Li$_8$N$_2$Te in I4$_1$md, no. 109 by r²SCAN (remark: signs depend on the cell's orientation) -> Pockels coefficient (r13) 0.47 pm/V, Pockels coefficient (r33) 0.23 pm/V, Pockels coefficient (r51) 0.10 pm/V
β-Li$_3$TaO$_4$ in C2/c, no. 15 by r²SCAN -> volume 9 Å³ per atom; vs expt.: volume = 9.43 Å³/atom (293 K, diffraction)
Mg3MnTe4 in Pmn21 by r2SCAN+rVV10 -> electrons per atom (filled shells, Mn 3d) 5.3, band centre from the valence band top (filled shells, Mn 3d) -2.72 eV, electrons per atom (filled shells, Te 5s) 1.9, band centre from the valence band top (filled shells, Te 5s) -10.22 eV, electrons per atom (filled shells, Te 5p) 5.3, band centre from the valence band top (filled shells, Te 5p) -1.75 eV
LaNbS4 in C2/c by mTASK -> electron effective mass 0.50 electron masses